r2SCAN with hybrid band edges predicts that an InGaAs2 channel with an amorphous Dy0.8Al0.2O1.09N0.27 dielectric (remark: a learned potential made the glass; this method failed its lab check; 4f levels left out) has a conduction band step from the semiconductor to the insulator of 2.223 eV and a valence band step from the insulator to the semiconductor of 1.313 eV.
r2SCAN+rVV10 gives Cu3Al (001) (Pmmn) on an IrF3 (0001) (R-3c) substrate a minimum interfacial distance of 1.74 angstrom and an interface dipole (ID) of -1.84 eV.
r²SCAN gives Mg2InN (Cmcm) (remark: elastically unstable) a 11 component of the elastic stiffness tensor in Voigt notation of 190 GPa, a 12 component of the elastic stiffness tensor in Voigt notation of 13.4 GPa, a 13 component of the elastic stiffness tensor in Voigt notation of 37.6 GPa, a 22 component of the elastic stiffness tensor in Voigt notation of 81.5 GPa, a 23 component of the elastic stiffness tensor in Voigt notation of 60.5 GPa and a 33 component of the elastic stiffness tensor in Voigt notation of 120 GPa.
r2SCAN+rVV10 gives monoclinic C12H10O4PbS2 (C2/c) a ΔHf of -0.24 eV/atom.
r2SCAN with HSE06 band edges gives a Mg(Ga) center in rhombohedral AlGaSe6Zn3 (R3) (remark: further charges may be stable) a ZPL (e⁻ capture at q = 0) of 2.02 eV, a Franck–Condon shift for electron capture at charge 0 of 0.44 eV, a ⟨ħω⟩ (e⁻ capture, initial q = 0) of 21 meV, a Huang–Rhys factor S (lower bound, electron capture, q = 0) of 21.0, a classical CC-diagram barrier to nonradiative electron trapping by a defect of charge 0 of 1.42 eV and a photoluminescence peak energy for radiative recombination of a conduction-band electron with the defect in charge state 0 of 1.58 eV.
r²SCAN gives trigonal Bi2NiRh (P-3m1) a minimum Ni–Rh interatomic distance of 2.71 angstrom and a minimum Ni–Bi interatomic distance of 2.73 angstrom.
mBEEF predicts that tetragonal CdNaRbTe2 (I-4m2) has a volume per atom of 35.7 Å³ per atom.
r²SCAN predicts that triclinic Ni6Pt2W (P-1) has a DOS at the Fermi level (SOC included) of 1.04 per eV per atom and a binding energy per atom relative to free atoms (SOC included) of 5.10 eV/atom.
r²SCAN predicts that monoclinic MnN2Pu2Te2 (C2/m) has a Mn 3d PDOS at EF (states/eV/Mn atom) of 0.053, a Pu 6d PDOS at EF (states/eV/Pu atom) of 0.057, a Pu 5f PDOS at EF (states/eV/Pu atom) of 1.01, a N 2p PDOS at EF (states/eV/N atom) of 0.021, a Te 5s PDOS at EF (states/eV/Te atom) of 0.002 and a Te 5p PDOS at EF (states/eV/Te atom) of 0.070.
r²SCAN gives Au5GeBi2 (Cm) a magnitude of e²qQ/h at the Bi site of 185 MHz and a highest ν_NQR(Bi) of 30.2 MHz.
r²SCAN gives rhombohedral InMg2NbO6 (R3) a Froehlich coupling parameter of the electron polaron of 2.85, an electron polaron stabilization energy of 233 meV, a polaron mass for electrons of 2.6 m0, a hole Fröhlich coupling constant of 3.81, a hole-polaron binding energy Eb of 316 meV and an effective mass of the hole polaron of 5.6 m0.
r²SCAN predicts that orthorhombic LaN5Zr3 (Pnma) has a volume per atom of 13.6 Å³ per atom.
r2SCAN+D3(BJ) gives Cu4Si (I-42m) a density of states within about 0.2 eV of the Fermi energy of 0.152 states/eV per atom.
r²SCAN predicts that trigonal F9GaK3Li2 (P-3m1) has a volume per atom of 12.4 Å³ per atom.
r²SCAN predicts that rhombohedral Cu2FeS8Zr3 (R-3m) has a Cu 3d electron count per atom (filled states) of 9.7, a copper 3d band centre (filled states only, valence band top at zero) of -2.20 eV, a Fe 3d electron count per atom (filled states) of 6.3, an iron 3d band centre (filled states only, valence band top at zero) of -3.48 eV, a Zr 4d electron count per atom (filled states) of 2.6 and a S 3p electron count per atom (filled states) of 4.7.
In experiments on B2Ru (Pmmn), the volume is 8.97 Å³/atom (diffraction). r²SCAN gives orthorhombic B2Ru a volume per atom of 9.0 Å³ per atom.